## VTa2C2 (R-3m, #166)
DFT (r2SCAN) results
bulk modulus B0: 271 GPa

## Sn2ZnMg2Y (Pmc21, #26)
DFT (r2SCAN) results
bare Drude plasma energy: 3.21 eV
minimum unscreened ħω_p over polarizations: 2.62 eV
lowest-energy plasmon: 13.20 eV
solar absorptance of an opaque sample: 42 %
visible light transmission (VLT) through a 10 nm film: 15 %
bandwidth of hyperbolic dispersion: 0.00 eV

## IrSr2NaO6 (P21/c, #14)
DFT (r2SCAN) results
energy above hull (E_hull): 0.0 meV atom⁻¹
cohesive energy (E_coh): 4.84 eV atom⁻¹
D_calc: 6.02 g/cm3
DFT+SOC formation energy: -1.965 eV atom⁻¹

## H6O2KAlF6 (Pa-3, #205)
DFT (r2SCAN) results
phonon free energy at 50 K: 151 meV atom⁻¹
phonon free energy at 100 K: 150 meV atom⁻¹
phonon free energy at 200 K: 142 meV atom⁻¹
phonon free energy at 298 K: 128 meV atom⁻¹
phonon free energy at 600 K: 60 meV atom⁻¹
phonon free energy at 1000 K: -74 meV atom⁻¹

## Pd4SrSi (P6/mmm, #191), (10-10)-oriented surface
DFT (r2SCAN) results
γ_surf: 1.29 J/m^2

## Al7Si28BC28N8 (P3m1, #156)
hybrid DFT (HSE06) results
net spin moment: 0.00 μ_B/atom

## Co6Zr5Mg (Immm, #71)
DFT (r2SCAN) results
per-atom electron population of the occupied Zr(4d) states: 3.2
centre of gravity of the occupied Zr 4d states with respect to the Fermi energy: -2.39 eV
per-atom electron population of the occupied Co(3d) states: 7.8
centre of gravity of the occupied Co 3d states with respect to the Fermi energy: -2.18 eV

## cesium nonachlorodibismuthate (P-3m1, #164)
hybrid DFT (HSE06) results
theoretical minimum direct band gap: 3.84 eV
theoretical electronic band gap Eg with SOC included: 2.73 eV
theoretical minimum direct band gap with spin-orbit coupling: 2.87 eV
measured: Cs3Bi2Cl9 (Pnma): smallest direct gap 4.42 eV (295 K, continuum onset), optical gap 3.28 eV (the energy of the exciton peak, at room temperature, by spectroscopic ellipsometry, on a single crystal)

## Sn3Si2Ge (Imm2, #44), (001) in-plane biaxial strain of -1%
GFN1-xTB (tight binding) results
strain-induced change in total energy: 1.445 meV atom⁻¹
mean in-plane normal stress in the tension-positive convention: -0.842 GPa

## Ag2Zn5Al (Pbam)
DFT (r2SCAN) results
Im ε_inter at ħω = 3 eV: 7.7
Im ε_inter at ħω = 5 eV: 2.4

## AuPd2Mg2 (Cmc21, #36)
DFT (r2SCAN) results
mean atoms-in-molecules (AIM) charge on Mg: 1.59 e
mean atoms-in-molecules (AIM) charge on Pd: -0.98 e
mean atoms-in-molecules (AIM) charge on Au: -1.22 e

## YCuS2 (Pnma)
DFT (r2SCAN) results
energy above hull (E_hull): 0.0 meV atom⁻¹
cohesive energy (E_coh): 5.08 eV atom⁻¹
D_calc: 4.34 g/cm3

## Sc2SbSe (R-3m, #166)
DFT (LDA) results
volume per atom: 21.5 Å^3/atom

## GaZnMgSc (F-43m, #216)
DFT (r2SCAN) results
Im ε_inter at ħω = 3 eV: 22
Im ε_inter at ħω = 5 eV: 5.8

## HfC(100) with a Pd7Se4(100) overlayer
r²SCAN+rVV10 results
ideal work of separation: 2.20 J/m^2
shortest nearest-neighbor distance across the interface: 2.02 angstrom
contact potential difference: 0.89 eV

## C21H14O2S (P21, #4)
r²SCAN+rVV10 results
splitting of the top two valence bands: 0.00 eV